Calculated properties

Calculations on Cs6OTe2 (space group Fm-3m) with r²SCAN+rVV10 yield a magnetic moment of 0.0 μ_B/atom.

Calculations on HfNiN2 (space group I4_1/amd) with r²SCAN yield a largest atomic magnetic moment of 1.42 Bohr magnetons, a μ_0M of 0.00 T and a ferromagnetic stabilization energy relative to the lowest competing magnetic order of -223 meV per magnetic atom.

Calculations on ScMg (space group R-3m) with rev-vdW-DF2 yield a cell volume per atom of 23 Å^3/atom.

With r²SCAN, we obtain for NaAu2Sb (space group Fm-3m) a D(E) averaged from about 0.2 eV below to about 0.2 eV above E_F of 0.271 states/eV per atom and an avg. Fermi velocity v_F of 8.429 10⁵ m/s.

Calculations on lithium metagermanate (space group Cmc2_1) with DD-r²SCANH with spin-orbit coupling yield a calculated energy band gap of 7.8 eV. Experimentally, Li2GeO3 (Cmc21) has an optical gap of 6.0 eV.

Calculations on S2O3Cl3 (space group P-1) with r²SCAN+D4 yield a ΔH_f of -0.7 eV per atom.

With r²SCAN, we obtain for Nowotny chimney-ladder Rh17Ge22 a crystallographic density D_x of 8.92 g/cm3, an energy above the convex hull of competing phases of 14 meV/atom, a cohesive energy E_c of 5.03 eV per atom and a N(E_F) of 0.39 per eV per atom.

With r²SCAN+rVV10, we obtain for ZrHCl (space group R-3m) a minimum plasma frequency over polarization directions of 1.01 eV, a solar absorptance α_s (flat surface) of 56 %, a Q_LSP (−ε′/ε″) at 633 nm of 0.00 and an optical reflectance for 633 nm light of 32 %.

Calculations on Nb3CeO9 (space group I4mm) with r²SCAN yield a ΔH_f of -3.0 eV per atom.

With r²SCAN, we obtain for In3SbP2 (space group I-4m2) (-1.5% biaxial strain in the (110) plane, other dimensions held) a calculated lowest direct band-gap energy E_dir of 0.437 eV.

Calculations on molybdomenite (lead(II) selenite) with optB88-vdW yield a cell volume per atom of 17 Å^3/atom. As measured, it has a volume of 16.00 Å³/atom (diffraction).

With PBEsol, for the best-conducting or the mean polarisation, we obtain for PdCaGe3 (space group I4mm) (wavelength: 633, thickness: 10) an energy of the first plasmon for the polarisation of highest conductivity or averaged over polarisations of 15.06 eV.